Computed values

Q: What does PBE+D3 give for cubic BAs (uniaxial ε_[111] = +3.6%, ε⊥ = 0)?
A: The min. optical phonon freq. at Γ (imag. as negative) is 644.8 cm^-1.

Task: estimate the MEAM (force field) result for omega-phase Ti ((0001) plane strained biaxially by -1.5%, remaining dimensions unchanged).
Answer: min. optical phonon freq. at Γ (imag. as negative) 70.20 cm^-1

In the lab, unstrained YNiSb (F-43m) shows a thermal conductivity of 2.3 W/(m K) (300 K, lattice part).
Task: estimate the DFT-PBEsol result for YNiSb [F-43m] (+3% uniaxial strain along [001]).
Answer: min. optical phonon freq. at Γ (imag. as negative) 154.9 cm^-1, average lattice thermal conductivity at 300 K 8.272 W/m·K, κph(300 K) perpendicular to the c axis 8.761 W/m·K, lattice thermal conductivity κL along c at 300 K 7.293 W/m·K and directionally averaged lattice thermal conductivity at 300 K without isotope scattering 8.462 W/m·K

Q: What does MEAM (force field) give for L11 CuPt?
A: The min. optical phonon freq. at Γ (imag. as negative) is 96.96 cm^-1.

Task: estimate the PET-OMat-S (machine-learned potential) result for HfTiSi [R3m].
Answer: min. optical phonon freq. at Γ (imag. as negative) 180.5 cm^-1

Q: What does DFT (LDA) give for a 2D sheet of CoCl2 (+3.6% in-plane biaxial strain)?
A: The min. optical phonon freq. at Γ (imag. as negative) is 150.3 cm^-1.

Q: What does DFT-PBE give for GeO2 [P42/mnm] (on the lattice of OsO2)?
A: The min. optical phonon freq. at Γ (imag. as negative) is 136.8 cm^-1.

Q: What does DFT-PBEsol give for Al2GaNSb2 [Cm]?
A: The min. optical phonon freq. at Γ (imag. as negative) is 49.05 cm^-1.

Experiment gives unstrained ZrSiO4 (zircon, I41/amd) an electronic permittivity of 3.84 (at optical frequencies, approximate) and a refractive index of 1.952 (at 589 nm, single value for anisotropic crystal).
Task: estimate the DFT (r2SCAN) result for zircon-type ZrSiO4 (-3% axial strain in the [110] direction).
Answer: min. optical phonon freq. at Γ (imag. as negative) 130.4 cm^-1, relative permittivity εr (electronic contribution, averaged over directions) 3.884 and directionally averaged long-wavelength refractive index 1.971

Task: estimate the MACE-MPA-0 (machine-learned potential) result for TaAg3 [Pm-3m].
Answer: min. optical phonon freq. at Γ (imag. as negative) 62.59 cm^-1

Task: estimate the DFT (r2SCAN) result for AlCo2Ta [P4/mmm].
Answer: min. optical phonon freq. at Γ (imag. as negative) 146.0 cm^-1

In experiments on AlN (P63mc), the thermal conductivity is 2.5 W/(cm K) (single crystal, 300 K, grown by sublimation), the thermal conductivity is 260 W/(m K) (ceramic, >99.8% purity) and the thermal conductivity is 2.85 W/(cm K) (wurtzite, 300 K, highest measured value).
Task: estimate the DFT-PBEsol result for AlN.
Answer: min. optical phonon freq. at Γ (imag. as negative) 234.4 cm^-1, average lattice thermal conductivity at 300 K 312.1 W/m·K, κph(300 K) perpendicular to the c axis 324.3 W/m·K, lattice thermal conductivity κL along c at 300 K 287.8 W/m·K and directionally averaged lattice thermal conductivity at 300 K without isotope scattering 312.5 W/m·K